We ran PBEsol on BaCuAs (space group P-6m2) and found that its volume is 24.1 Å³/atom. We ran PBEsol on TaPb2 (space group Fddd) (uniaxial strain ε = +3% along [010]) and found that its volume is 23.8 Å³/atom. We ran r²SCAN on CrIrSe4 (space group P21/c) and found that its volume is 18.4 Å³/atom. We ran r²SCAN on a random alloy of (LaxLu1−x)2O3 (x = 0.625) (space group Ia-3) and found that its volume is 16.6 Å³/atom. We ran r²SCAN on Rb2HPO4·2H2O (space group P21/c) and found that its volume is 12.3 Å³/atom. Measurements on Rb2HPO4·2H2O (P21/c) find a volume of 12.24 Å³/atom (100 K, diffraction). When Ti3Ta3N7 (space group R3) is calculated with r²SCAN, the volume is 10.6 Å³/atom. When Cd6SSe2Te3 (space group P3m1) is calculated with r²SCAN, the volume is 31.4 Å³/atom. When AmI4 (space group P-1) is calculated with r²SCAN+rVV10, the volume is 41.3 Å³/atom. We ran r²SCAN on Cu2SnSiP4 (space group Ama2) and found that its volume is 19.3 Å³/atom. When CuC2NH2Br (space group P-1) ((010) in-plane biaxial strain of +1.2%) is calculated with HSE06+D3(BJ), the volume is 13.4 Å³/atom. In experiments on unstrained CuC2NH2Br (P-1), the volume is 13.89 Å³/atom (120 K, diffraction). We ran r²SCAN on PtAg2Zn (space group P4/mmm) and found that its volume is 15.7 Å³/atom. We ran PBEsol on ScIn3Zn2N2 (space group Amm2) and found that its volume is 16.5 Å³/atom. We ran r²SCAN on magnesium hexafluorostannate (space group P312) and found that its volume is 12.5 Å³/atom. When ScTiNi2 (space group P4/mmm) is calculated with r²SCAN, the volume is 14.6 Å³/atom. We ran PBEsol+D3 on KLi2Sb (space group Pmmn) and found that its volume is 25.8 Å³/atom. We ran r²SCAN+U on Cu2MnTiO6 (space group P2/m) and found that its volume is 10.2 Å³/atom. We ran r²SCAN+U+rVV10 on Rb2VCl5 (space group Fmm2) and found that its volume is 30.5 Å³/atom. We ran r²SCAN+U on zircon-type cerium(III) vanadate and found that its volume is 14.8 Å³/atom. Experiment gives it a volume of 14.62 Å³/atom (diffraction). When In2PbCl6 (space group R3) is calculated with PET-MAD-S 1.6 (machine-learned potential), the volume is 29.1 Å³/atom. When Cd4SSe3 (space group Pm) ((001) in-plane biaxial strain of -1.6%) is calculated with HSE06, the volume is 27.7 Å³/atom. We ran r²SCAN on MgNi3Pd4 (space group P4/mmm) and found that its volume is 13.4 Å³/atom. When Ti2FeGa2 (space group I41/amd) is calculated with r²SCAN, the volume is 15.2 Å³/atom. When LuScIn (space group P4/nmm) is calculated with r²SCAN, the volume is 25.8 Å³/atom. When MgZn2Ga8 (space group C2/m) is calculated with r²SCAN, the volume is 17.3 Å³/atom. When TiTa3Mn8 (space group P3m1) is calculated with r²SCAN, the volume is 14.2 Å³/atom. We ran r²SCAN+U on BaMgVF6 (space group P312) and found that its volume is 15.6 Å³/atom. We ran LDA on Ni3PdC (space group Pm-3m) and found that its volume is 10.3 Å³/atom. We ran PBE0 on MgBe2(PO4)2 (space group P-3) and found that its volume is 9.9 Å³/atom. When La2Pt (space group I4/mcm) is calculated with LDA, the volume is 27.1 Å³/atom. We ran LDA on Ni2SiO4 (space group Fd-3m) and found that its volume is 8.9 Å³/atom. Measurements on it find a volume of 9.30 Å³/atom (293 K, diffraction). We ran PBEsol on Mn2GeC (space group P63/mmc) and found that its volume is 10.7 Å³/atom. We ran PBEsol on LuMnOTe2 (space group C2/m) and found that its volume is 20.4 Å³/atom.